Calculated properties

Q: What does N12 give for scheelite thulium vanadate (remark: doubtful: it includes the strain energy of another functional's geometry)?
A: The formation energy per atom is -2.65 eV per atom.

Task: estimate the r2SCAN result for Ag₂YSr (space group P4/mmm, No. 123).
Answer: ρλ along the worst axis 14.0 ×10⁻¹⁶ Ω m²

Q: What does PBEsol give for GaCdPdBa (space group R3m, No. 160)?
A: The lowest optical-branch frequency at the BZ center (negative for an imaginary mode) is 64.78 cm-1.

Q: What does r²SCAN+rVV10 give for YbPbBr₄ (space group P2/m, No. 10)?
A: The EFG Vzz (Pb) is 2.16 ×10²¹ V/m² and the EFG asymmetry parameter η at the Pb site is 0.26.

Q: What does r²SCAN+U give for IrAlCoO₆ (space group P-31c, No. 163)?
A: The EFG Vzz (Co) is 8.23 ×10²¹ V/m², the unsigned quadrupole coupling constant (QCC) of Co is 83.6 MHz, the highest-frequency Co NQR line is 17.2 MHz, the EFG Vzz (Al) is -0.61 ×10²¹ V/m² and the EFG asymmetry parameter η at the Al site is 0.66.

Q: What does r2SCAN give for a neutral missing Sr atom in tristrontium silicate (Sr₃SiO₅) (space group P4/ncc, No. 130) (8f (0.06, 0.94, 0.25), under strontium-rich growth conditions)?
A: The ΔEf is 7.60 eV.

Q: What does r2SCAN give for K2Dy4Cu4S9 (space group C2/m) (remark: 4f levels left out)?
A: The pressure coefficient of the band gap dE_g/dP is -39.3 meV/GPa, the theoretical hydrostatic deformation potential of the gap (dE_g/dlnV) is 2.40 eV, the theoretical rate of change of the minimum vertical gap with the natural logarithm of volume is 2.05 eV and the bulk modulus −V(∂P/∂V) is 61.0 GPa.

Task: estimate the PBEsol result for In₄Au₅AgSb₄ (space group P-1, No. 2).
Answer: atomic volume 23.5 Å³ per atom

Q: What does r²SCAN+U give for Fe₄MnCdO₈ (space group F-43m, No. 216)?
A: The theoretical density is 5.34 g/cc and the energy relative to the most stable decomposition products is 17 meV/atom.

Q: What does evGW0@r²SCAN give for O (space group Pnnm)?
A: The theoretical minimum direct band gap is 8.333 eV.

Q: What does r2SCAN give for Zn₄CuPd₃ (space group P4/mmm, No. 123) (remark: metallic, and in good metals electrons carry most of the heat)?
A: The ratio of bulk to shear moduli (K/G) is 3.50, the vl is 4.63 km/s, the transverse sound velocity is 2.11 km/s, the Debye-averaged speed of sound is 2.38 km/s, the Debye characteristic temperature is 297 K and the minimum lattice thermal conductivity κ_min is 0.87 W/mK.

Task: estimate the r2SCAN result for InAgMg₁₄ (space group P4/mmm, No. 123).
Answer: average energy of a set of vacancies 0.49 eV

Q: What does r2SCAN give for RbScTe2 (space group R-3m) (+1% uniaxial strain along [1-100], other dimensions held)?
A: The lowest optical-branch frequency at the BZ center (negative for an imaginary mode) is 66.27 cm-1, the ε∞ (isotropic average) is 6.837 and the polarization-averaged long-wavelength refractive index is 2.615.

Task: estimate the r2SCAN result for FeCoP (space group P-62m).
Answer: intensity reflection coefficient at 450 nm 50 %, intensity reflection coefficient at 550 nm 52 %, intensity reflection coefficient at 633 nm 58 % and intensity reflection coefficient at 650 nm 59 %

Q: What does r²SCAN with spin–orbit coupling give for conduction-band electrons in magnesium tungsten oxide (MgWO₄) (space group P2/c, No. 13)?
A: The maximum power factor divided by relaxation time at 300 K is 11 ×10¹⁰ W/(m K² s), the maximum power factor divided by relaxation time at 600 K is 24 ×10¹⁰ W/(m K² s) and the maximum power factor divided by relaxation time at 900 K is 30 ×10¹⁰ W/(m K² s).

Task: estimate the r2SCAN result for RhIn5 (space group Pmma).
Answer: small-sphere absorption in water over the 400–700 nm range 11 μm²/μm³ and small-sphere absorption in water over the 700–1350 nm range 2.9 μm²/μm³

Q: What does r²SCAN+U give for SrNiPuO6 (space group C2/c)?
A: The unsigned quadrupole coupling constant (QCC) of Ni is 13.8 MHz and the highest-frequency Ni NQR line is 6.95 MHz.

Q: What does r2SCAN give for AgCu₂Ca₆ (space group Immm, No. 71)?
A: The PDOS(EF) of calcium 3d orbitals per eV per atom of Ca is 0.65, the PDOS(EF) of copper 3d orbitals per eV per atom of Cu is 0.053 and the PDOS(EF) of silver 4d orbitals per eV per atom of Ag is 0.025.

Q: What does r2SCAN give for BeFeSi (space group Fdd2, No. 43)?
A: The formation energy per atom is -0.27 eV per atom.

Task: estimate the r2SCAN result for amorphous N₀.₄₂W₀.₄₁Si₀.₁₇ (remark: a learned potential made the glass).
Answer: mass per unit volume 11.2 g/cc

Q: What does HSE06 with spin–orbit coupling give for conduction-band electrons in ordered BeSn₀.₅Ge₀.₅P₂ (space group I-4, No. 82)?
A: The maximum power factor divided by relaxation time at 300 K is 10 ×10¹⁰ W/(m K² s), the maximum power factor divided by relaxation time at 600 K is 37 ×10¹⁰ W/(m K² s) and the maximum power factor divided by relaxation time at 900 K is 75 ×10¹⁰ W/(m K² s).

Measurements on unstrained CdTe (F-43m) find a highest zone-centre phonon of 141 cm⁻¹ (Raman scattering).
Q: What does r2SCAN give for zinc-blende cadmium telluride (applied [001]–[110] shear of +1.5%) (remark: without LO-TO splitting)?
A: The top zone-centre optical mode is 137 cm-1.

Task: estimate the r2SCAN result for tricalcium tungstate (Ca₃WO₆) (space group R-3, No. 148) (temp. 300 K).
Answer: frequency at 50% cumulative lattice thermal conductivity 59 cm-1 and frequency at 90% cumulative lattice thermal conductivity 156 cm-1

Q: What does r²SCAN+U give for Co₃Ni₂O₈ (space group P-1, No. 2)?
A: The magnetization M is 0.00 μB per atom.